Simulation summary

TiMnRh4Zn2 [P4/mmm] by r2SCAN -> states at the Fermi level 0.46 per eV per atom
Na3Cu2IrO6 [C2/m] by r2SCAN+U -> Neel temperature 33 K, mean field temperature 244 K, Curie Weiss temperature 192 K
ScTiAu4Al2 [P4/mmm] by r2SCAN -> energy of formation -0.61 eV per atom
Mn3PS8 [R-3m] by r2SCAN+rVV10 -> bulk modulus 42 GPa
Ta2Ru5As [Pbam] by r2SCAN -> mean Bader basin volume (Ta) 12.2 Å³, mean Bader basin volume (Ru) 15.5 Å³, mean Bader basin volume (As) 14.3 Å³
Ta3Co3C [Fd-3m] by r2SCAN -> states at Fermi level with spin-orbit coupling 0.95 per eV per atom, cohesive energy with spin-orbit coupling 6.60 eV/atom
Zr4AlGe [I422] by PET-OMAD-S (machine-learned potential) -> lowest optical phonon at the zone centre (negative if imaginary) 91.65 cm⁻¹
Ca2MgTeO6 [P21/c], electrons by HSE06 with spin–orbit coupling -> highest power factor over relaxation time (300 K) 3.0 ×10¹⁰ W/(m K² s), highest power factor over relaxation time (600 K) 8.1 ×10¹⁰ W/(m K² s), highest power factor over relaxation time (900 K) 14 ×10¹⁰ W/(m K² s)
delafossite silver indium oxide, biaxial ε∥ = -3%, (11-20) plane by HSE06 -> volume 14.4 Å³ per atom [experimental value: unstrained AgInO2 (R-3m): volume 14.63 Å³/atom (diffraction)]
Cu2HgSnTe2S2 [C2] by r2SCAN+rVV10 -> density 6.33 g/cm³, energy above competing phases 52 meV/atom, cohesive energy 3.21 eV/atom
Ca2Au17 [R-3m] by r2SCAN -> mean interband ε2 from 800 to 2500 nm 44
ZnRh2SiS6 [P21/c] by r2SCAN+rVV10 -> computed least direct gap 0.64 eV
MgSb2(PO4)2(OH)2 [P1], (001) surface by r2SCAN (remark: perhaps lowered by a distortion) -> surface energy 0.74 J/m²
SrWON2 [Pmc21] by HSE06 -> computed least direct gap 1.98 eV, computed band gap with spin-orbit coupling 1.16 eV, computed least direct gap with spin-orbit coupling 1.84 eV
CaLaPtAu [Amm2] by r2SCAN -> elastic constant (C11) 107 GPa, elastic constant (C12) 64.2 GPa, elastic constant (C13) 58.3 GPa, elastic constant (C22) 96.9 GPa, elastic constant (C23) 44.8 GPa, elastic constant (C33) 103 GPa
Sc4BBi2 [I4/mmm] by r2SCAN -> shear modulus 40.7 GPa, Young's modulus 102 GPa, Poisson ratio 0.25, density 6.31 g/cm³, hydrostatic bulk modulus 69.2 GPa, universal anisotropy index 1.2